Computed values

Crystal & Space group & System & Functional & Remark & Result & experiment \\
\hline
RuMgO4 & Pnc2 & -0.8% (001) biaxial strain & SevenNet-0 (machine-learned potential) & - & lowest zone-center optical phonon frequency (negative if imaginary) 131.1 cm^-1 & - \\
Cd2SSe & I41/amd & +1.5% biaxial strain in the (001) plane & CHGNet 0.3.0 (machine-learned potential) & - & lowest zone-center optical phonon frequency (negative if imaginary) -148.9 cm^-1 & - \\
InAlAs2 (001)–Li interface & - & - & r²SCAN & - & interfacial energy σ -2.60 J m-2 & - \\
RuCoFe2 & Fm-3m & (110) facet, slab: large & BEEF-vdW, on RPBE's structures & - & BEEF-vdW nitrogen adsorption energy E_ads -0.97 eV; BEEF-vdW oxygen adsorption energy E_ads -0.70 eV; E_ads(N) − E_ads(O) (BEEF-vdW) -0.27 eV & - \\
rutile germania & - & - & r2SCAN, from the elastic constants & - & polycrystalline P-wave velocity V_P 8.50 km/s; polycrystalline shear wave velocity v_s 4.89 km/s; Debye temperature (T_D) derived from the elastic tensor 755 K & longitudinal speed of sound = 8.56 km/s (rutile, 293 K, Hill average of single-crystal elastic constants, ultrasonic pulse), transverse speed of sound = 4.9 km/s (rutile, 298 K), Debye temperature = 870 K (tetragonal) \\
Ag2PdF5 & Immm & - & r²SCAN & - & Pugh ratio (K/G) 4.11; v_l 3.75 km/s; shear sound velocity 1.61 km/s; average sound velocity 1.82 km/s; Debye temperature 224 K; κ_L,min 0.66 W/mK & - \\
Ga4Pt3Y & P4/mmm & - & r²SCAN & - & gallium 4p occupation number per atom 2.1; occupied Ga 4p band center relative to the Fermi level -4.07 eV & - \\
GaIn3Sc2N6 & Cm & As atom occupying a N lattice site (As_N) (site 6 of 6), substitution level 1/24 & r²SCAN & - & substitution energy 3.93 eV & - \\
Rb3Mo2Br9 & P63/mmc & - & r2SCAN+U+rVV10 & without LO-TO splitting & maximum zone-center phonon frequency (no LO-TO splitting) 254 cm^-1 & - \\
ZnCu2GeSe2S2 & Pmn2_1 & hole carriers & HSE06 with spin–orbit coupling & - & Seebeck coefficient α for a doping density of 1e+18/cm³ at 600 K 568 μV/K; Seebeck coefficient α for a doping density of 1e+19/cm³ at 600 K 373 μV/K; Seebeck coefficient α for a doping density of 1e+20/cm³ at 600 K 196 μV/K; Seebeck coefficient α for a doping density of 1e+21/cm³ at 600 K 93 μV/K & - \\
triclinic gadolinium pyrosilicate & - & - & r²SCAN & - & elastic stiffness C44 28.5 GPa; elastic stiffness C55 54.8 GPa; elastic stiffness C66 53.0 GPa; elastic stiffness C14 1.1 GPa; elastic stiffness C15 20.1 GPa; elastic stiffness C16 5.8 GPa & - \\
AlCuPd & Cmcm & - & r²SCAN & - & average Pd Bader charge -1.48 e; average Cu Bader charge -0.33 e; average Al Bader charge 1.80 e & - \\
YSbS3 & P21/m & Mg on Y's site & r2SCAN+rVV10 with HSE06 band edges & - & (0/-) defect level above the top of the valence band 0.02 eV; (0/-) defect level below the bottom of the conduction band 1.37 eV & - \\
3R-tungsten disulfide & - & -0.5% [11-20] uniaxial strain & r2SCAN+rVV10 & - & atomic volume 18.0 Å³/atom & unstrained WS2 (R3m): volume = 17.74 Å³/atom (diffraction) \\
Cs2SrCaCl6 & Fm-3m & - & r2SCAN+rVV10 & - & mean Bader atomic volume of cesium 41.4 Å^3; mean Bader atomic volume of strontium 17.7 Å^3; mean Bader atomic volume of calcium 12.5 Å^3; mean Bader atomic volume of chlorine 36.1 Å^3 & - \\
NpPtCaO6 & P-31c & - & r²SCAN & - & platinum 5d occupation number per atom 7.5; occupied Pt 5d band center relative to the valence band maximum -3.93 eV; neptunium 6d occupation number per atom 1.6; occupied Np 6d band center relative to the valence band maximum -4.26 eV; neptunium 5f occupation number per atom 3.6; occupied Np 5f band center relative to the valence band maximum -1.63 eV & - \\
tetraindium triselenide & Pnnm & neutral vacancy on the Se sublattice (V_Se), Wyckoff position 4g (0.34, 0.42, 0), Se-rich limit & r2SCAN+rVV10 & - & formation energy E_f 2.25 eV & - \\
Hf4CN3 & R-3m & - & r²SCAN & - & electric field gradient V_zz at C 0.35 ×10²¹ V/m²; C quadrupolar asymmetry parameter η_Q 0.00 & - \\
Ga4Ca2Sr & Immm & - & SevenNet-0 (machine-learned potential) & - & ΔE_f -0.49 eV atom⁻¹ & - \\
Zn2BO4H & P2_1 & - & r²SCAN & - & high-frequency dielectric constant 2.72; ionic dielectric constant 2.79; index of refraction (n) 1.65; birefringence δ 0.113; normal-incidence reflectance below the band gap 0.060; electronic dipole polarizability 8.17 Å³ per formula unit & - \\
a-Si28.3Ca12.7O38.3N20.6 & - & - & r2SCAN with HSE06's shift & a learned potential made the glass & computed band gap energy by the Tauc method 5.57 eV; n(633 nm) 1.751 & - \\
1L WSe2/Mg (10-10) interface & - & - & r2SCAN+rVV10 & - & work of adhesion W_adh for rigid separation 0.439 J m-2; interfacial separation d_int 2.741 Å; contact work function 3.733 eV & - \\
La2Si3O9 & C2/m & - & r²SCAN & - & shear modulus μ 83.4 GPa; Young's modulus 215 GPa; Poisson's ratio σ 0.29; mass per unit volume 5.35 g/cc; inverse volume compressibility 162 GPa; universal anisotropic index 0.39 & - \\
SnAgTeSe & R-3m & - & r2SCAN+rVV10 & - & electric field gradient V_zz at Se 5.60 ×10²¹ V/m²; Se quadrupolar asymmetry parameter η_Q 0.00 & - \\
Ga4Pt2Ba3 & C2/m & - & r²SCAN & - & ε_1 at 633 nm -3.7; imaginary relative permittivity (2nk) at 633 nm 14 & - \\
spinel magnesium indium sulfide & - & In self-interstitial (In_i), in the growth environment that most promotes this defect & r2SCAN with HSE06 band edges & further charges may be stable & ΔH_f (E_F = E_VBM + E_g/2) 1.14 eV & - \\
Zn3Ba2F10 & C2/m & - & r²SCAN & - & elastic stiffness C46 1.9 GPa & - \\
Mg9Ca2Sr & R-3m & - & r²SCAN & - & atomic volume 28.0 Å³/atom & - \\
Au4Mg2Sr3 & C2/m & - & r²SCAN & - & electric field gradient V_zz at Mg -0.48 ×10²¹ V/m²; Mg quadrupolar asymmetry parameter η_Q 0.89; abs(C_Q) for Mg 2.32 MHz; highest ν_NQR(Mg) 0.626 MHz & - \\
NdPaC2 & R-3m & - & HSE & 4f levels left out & computed band gap 0.00 eV & - \\
Rb2NaCoC6N6 & P2_1/c & - & r²SCAN & - & hole effective mass at 4° from the normal to the ab plane 14 mₑ; valence-band hole effective mass at an angle of 4° to a 15 mₑ; m_h* along b 16 mₑ & - \\
ZnZrY2 & P4mm & - & GGA-PBEsol & - & θ_D^el 263.2 K & - \\